crystal & space group & system & method & result & experiment \\
\hline
tetragonal intermetallic CuPd$_2$ & I4/mmm & - & PET-OMAD-S (machine-learned potential) & wavenumber of the lowest-lying optical phonon at the Brillouin zone centre (negative if imaginary) 125.2 cm^-1; mean linear expansion coefficient α at 300 K 13.58 ×10⁻⁶ K⁻¹; Grüneisen parameter at 300 K 2.498; isobaric heat capacity C$_p$ at T = 300 K 73.35 J/(mol K); entropy at 298.15 K 103.56 J/(mol K) & - \\
ScAgSe2 & P-3m1 & - & DFT-PBEsol & wavenumber of the lowest-lying optical phonon at the Brillouin zone centre (negative if imaginary) 63.38 cm^-1; mean linear expansion coefficient α at 300 K 17.83 ×10⁻⁶ K⁻¹; linear thermal expansion coefficient perpendicular to the c axis at 300 K 15.10 ×10⁻⁶ K⁻¹; linear thermal expansion coefficient parallel to the c axis at 300 K 23.30 ×10⁻⁶ K⁻¹; Grüneisen parameter at 300 K 2.112; isobaric heat capacity C$_p$ at T = 300 K 99.08 J/(mol K) & - \\
tetragonal intermetallic Ta$_3$Mn & P4/mmm & - & DFT-PBEsol & wavenumber of the lowest-lying optical phonon at the Brillouin zone centre (negative if imaginary) 126.7 cm^-1; mean linear expansion coefficient α at 300 K 6.892 ×10⁻⁶ K⁻¹; Grüneisen parameter at 300 K 1.803; isobaric heat capacity C$_p$ at T = 300 K 98.60 J/(mol K); entropy at 298.15 K 140.68 J/(mol K) & - \\
tetragonal intermetallic Zr$_2$TiNi & P4/mmm & - & DFT-r2SCAN & wavenumber of the lowest-lying optical phonon at the Brillouin zone centre (negative if imaginary) 111.7 cm^-1; mean linear expansion coefficient α at 300 K 11.91 ×10⁻⁶ K⁻¹; Grüneisen parameter at 300 K 1.885; isobaric heat capacity C$_p$ at T = 300 K 100.68 J/(mol K); entropy at 298.15 K 153.96 J/(mol K) & - \\
Al4N3P & Cm & - & DFT-r2SCAN & wavenumber of the lowest-lying optical phonon at the Brillouin zone centre (negative if imaginary) 160.6 cm^-1; mean linear expansion coefficient α at 300 K 3.845 ×10⁻⁶ K⁻¹; Grüneisen parameter at 300 K 0.810; isobaric heat capacity C$_p$ at T = 300 K 137.20 J/(mol K); entropy at 298.15 K 105.92 J/(mol K) & - \\
tetragonal AgAs$_2$In$_3$Se$_2$ & P-4m2 & - & DFT-r2SCAN & wavenumber of the lowest-lying optical phonon at the Brillouin zone centre (negative if imaginary) 30.01 cm^-1; mean linear expansion coefficient α at 300 K 5.138 ×10⁻⁶ K⁻¹; Grüneisen parameter at 300 K 0.587; isobaric heat capacity C$_p$ at T = 300 K 191.84 J/(mol K); entropy at 298.15 K 330.88 J/(mol K) & - \\
cubic intermetallic Ti$_6$PdPb & Pm-3 & - & DFT-r2SCAN & wavenumber of the lowest-lying optical phonon at the Brillouin zone centre (negative if imaginary) 107.8 cm^-1; mean linear expansion coefficient α at 300 K 10.20 ×10⁻⁶ K⁻¹; Grüneisen parameter at 300 K 1.708; isobaric heat capacity C$_p$ at T = 300 K 195.04 J/(mol K); entropy at 298.15 K 255.68 J/(mol K) & - \\
cubic intermetallic TaWCr$_2$ & Fm-3m & - & DFT-PBEsol & wavenumber of the lowest-lying optical phonon at the Brillouin zone centre (negative if imaginary) 177.5 cm^-1; mean linear expansion coefficient α at 300 K 5.424 ×10⁻⁶ K⁻¹; Grüneisen parameter at 300 K 1.591; isobaric heat capacity C$_p$ at T = 300 K 93.44 J/(mol K); entropy at 298.15 K 111.96 J/(mol K) & - \\
IrGa & Pnma & - & DFT-PBEsol & wavenumber of the lowest-lying optical phonon at the Brillouin zone centre (negative if imaginary) 71.98 cm^-1; mean linear expansion coefficient α at 300 K 8.646 ×10⁻⁶ K⁻¹; Grüneisen parameter at 300 K 2.030; isobaric heat capacity C$_p$ at T = 300 K 48.74 J/(mol K); entropy at 298.15 K 70.14 J/(mol K) & - \\
cubic magnesium iron hydride (Mg$_2$FeH$_6$) & Fm-3m & external pressure of 10 GPa & DFT-PBEsol & wavenumber of the lowest-lying optical phonon at the Brillouin zone centre (negative if imaginary) 269.9 cm^-1; mean linear expansion coefficient α at 300 K 10.43 ×10⁻⁶ K⁻¹; Grüneisen parameter at 300 K 1.400; isobaric heat capacity C$_p$ at T = 300 K 95.94 J/(mol K); entropy at 298.15 K 74.484 J/(mol K) & Mg2FeH6 (Fm-3m) at ambient pressure: linear thermal expansion coefficient = 19.5 10⁻⁶/K (powder, 295 K, high-temperature X-ray diffraction) \\
tetragonal intermetallic Sc$_3$Zr & P4/mmm & - & PET-OMAD-S (machine-learned potential) & wavenumber of the lowest-lying optical phonon at the Brillouin zone centre (negative if imaginary) 108.9 cm^-1; mean linear expansion coefficient α at 300 K 17.59 ×10⁻⁶ K⁻¹; Grüneisen parameter at 300 K 1.758; isobaric heat capacity C$_p$ at T = 300 K 98.52 J/(mol K); entropy at 298.15 K 146.24 J/(mol K) & - \\
MgCu4In & F-43m & - & DFT-PBEsol & wavenumber of the lowest-lying optical phonon at the Brillouin zone centre (negative if imaginary) 95.37 cm^-1; mean linear expansion coefficient α at 300 K 16.36 ×10⁻⁶ K⁻¹; Grüneisen parameter at 300 K 2.005; isobaric heat capacity C$_p$ at T = 300 K 147.84 J/(mol K); entropy at 298.15 K 209.28 J/(mol K) & - \\
ullmannite-type BiIrTe & - & - & DFT-PBEsol & wavenumber of the lowest-lying optical phonon at the Brillouin zone centre (negative if imaginary) 73.92 cm^-1; mean linear expansion coefficient α at 300 K 7.162 ×10⁻⁶ K⁻¹; Grüneisen parameter at 300 K 1.566; isobaric heat capacity C$_p$ at T = 300 K 72.81 J/(mol K); entropy at 298.15 K 114.15 J/(mol K) & - \\
fluorite CdF$_2$ & Fm-3m & - & PET-OMAD-S (machine-learned potential) & wavenumber of the lowest-lying optical phonon at the Brillouin zone centre (negative if imaginary) 217.8 cm^-1; mean linear expansion coefficient α at 300 K 18.91 ×10⁻⁶ K⁻¹; Grüneisen parameter at 300 K 2.107; isobaric heat capacity C$_p$ at T = 300 K 69.96 J/(mol K); entropy at 298.15 K 85.62 J/(mol K) & linear thermal expansion coefficient = 22 10⁻⁶/K (fluorite, single crystal, 295 K), Grüneisen parameter = 2.447 (fluorite, 295 K), heat capacity = 66.9 J/(mol K) (298.15 K), standard entropy = 77.4 J/(mol K) (single crystal, 298 K) \\
hexagonal barium palladium phosphide (BaPdP) & P6$_3$/mmc & - & PET-OMAD-S (machine-learned potential) & wavenumber of the lowest-lying optical phonon at the Brillouin zone centre (negative if imaginary) 65.28 cm^-1; mean linear expansion coefficient α at 300 K 19.90 ×10⁻⁶ K⁻¹; linear thermal expansion coefficient perpendicular to the c axis at 300 K -7.980 ×10⁻⁶ K⁻¹; linear thermal expansion coefficient parallel to the c axis at 300 K 75.67 ×10⁻⁶ K⁻¹; Grüneisen parameter at 300 K 2.553; isobaric heat capacity C$_p$ at T = 300 K 74.64 J/(mol K) & - \\
tetragonal intermetallic MgCd$_2$Sn & P4/mmm & - & PET-OMAD-S (machine-learned potential) & wavenumber of the lowest-lying optical phonon at the Brillouin zone centre (negative if imaginary) 63.03 cm^-1; mean linear expansion coefficient α at 300 K 25.99 ×10⁻⁶ K⁻¹; Grüneisen parameter at 300 K 2.312; isobaric heat capacity C$_p$ at T = 300 K 102.84 J/(mol K); entropy at 298.15 K 189.08 J/(mol K) & - \\
CuNb2Sb3 & P-4m2 & - & DFT-PBEsol & wavenumber of the lowest-lying optical phonon at the Brillouin zone centre (negative if imaginary) 92.02 cm^-1; mean linear expansion coefficient α at 300 K 9.069 ×10⁻⁶ K⁻¹; Grüneisen parameter at 300 K 1.773; isobaric heat capacity C$_p$ at T = 300 K 146.52 J/(mol K); entropy at 298.15 K 204.84 J/(mol K) & - \\
BaMoO4 & Cmcm & - & DFT-PBEsol & wavenumber of the lowest-lying optical phonon at the Brillouin zone centre (negative if imaginary) 18.23 cm^-1; average high-frequency dielectric constant 3.205; mean linear expansion coefficient α at 300 K 9.634 ×10⁻⁶ K⁻¹; Grüneisen parameter at 300 K 0.675; isobaric heat capacity C$_p$ at T = 300 K 117.42 J/(mol K); entropy at 298.15 K 160.80 J/(mol K) & BaMoO4 (I41/a): linear thermal expansion coefficient = 8.53 10⁻⁶/K (powder, 298 to 1273 K, high-temperature X-ray diffraction), heat capacity = 118.4 J/(mol K) (298.15 K, low-temperature calorimetry), standard entropy = 33 cal/(mol K) (298 K) \\
half-Heusler AlLiSn & - & - & PET-OMAD-S (machine-learned potential) & wavenumber of the lowest-lying optical phonon at the Brillouin zone centre (negative if imaginary) 258.8 cm^-1; mean linear expansion coefficient α at 300 K 14.90 ×10⁻⁶ K⁻¹; Grüneisen parameter at 300 K 1.145; isobaric heat capacity C$_p$ at T = 300 K 69.18 J/(mol K); entropy at 298.15 K 91.74 J/(mol K) & - \\
Al2BP3 & I-4m2 & - & PET-OMAD-S (machine-learned potential) & wavenumber of the lowest-lying optical phonon at the Brillouin zone centre (negative if imaginary) 119.8 cm^-1; mean linear expansion coefficient α at 300 K 3.582 ×10⁻⁶ K⁻¹; Grüneisen parameter at 300 K 0.576; isobaric heat capacity C$_p$ at T = 300 K 116.88 J/(mol K); entropy at 298.15 K 109.98 J/(mol K) & - \\
orthorhombic Zr2PtRuSi2 & Pmn2_1, No. 31 & - & PET-OMAD-S (machine-learned potential) & wavenumber of the lowest-lying optical phonon at the Brillouin zone centre (negative if imaginary) 96.17 cm^-1; mean linear expansion coefficient α at 300 K 8.002 ×10⁻⁶ K⁻¹; Grüneisen parameter at 300 K 1.827; isobaric heat capacity C$_p$ at T = 300 K 137.16 J/(mol K); entropy at 298.15 K 172.80 J/(mol K) & - \\
rhombohedral B$_2$NP & R3m & - & DFT-r2SCAN & wavenumber of the lowest-lying optical phonon at the Brillouin zone centre (negative if imaginary) 307.6 cm^-1; mean linear expansion coefficient α at 300 K 5.122 ×10⁻⁶ K⁻¹; linear thermal expansion coefficient perpendicular to the c axis at 300 K 7.081 ×10⁻⁶ K⁻¹; linear thermal expansion coefficient parallel to the c axis at 300 K 1.203 ×10⁻⁶ K⁻¹; Grüneisen parameter at 300 K 1.399; isobaric heat capacity C$_p$ at T = 300 K 52.32 J/(mol K) & - \\
tetragonal BBiSi$_2$ & I-42d & - & DFT-r2SCAN & wavenumber of the lowest-lying optical phonon at the Brillouin zone centre (negative if imaginary) 85.35 cm^-1; mean linear expansion coefficient α at 300 K 4.464 ×10⁻⁶ K⁻¹; Grüneisen parameter at 300 K 0.691; isobaric heat capacity C$_p$ at T = 300 K 80.24 J/(mol K); entropy at 298.15 K 93.60 J/(mol K) & - \\
tetragonal BaFMgP & P4/nmm & - & DFT-PBEsol & wavenumber of the lowest-lying optical phonon at the Brillouin zone centre (negative if imaginary) 79.38 cm^-1; mean linear expansion coefficient α at 300 K 14.96 ×10⁻⁶ K⁻¹; Grüneisen parameter at 300 K 1.306; isobaric heat capacity C$_p$ at T = 300 K 93.00 J/(mol K); entropy at 298.15 K 120.12 J/(mol K) & - \\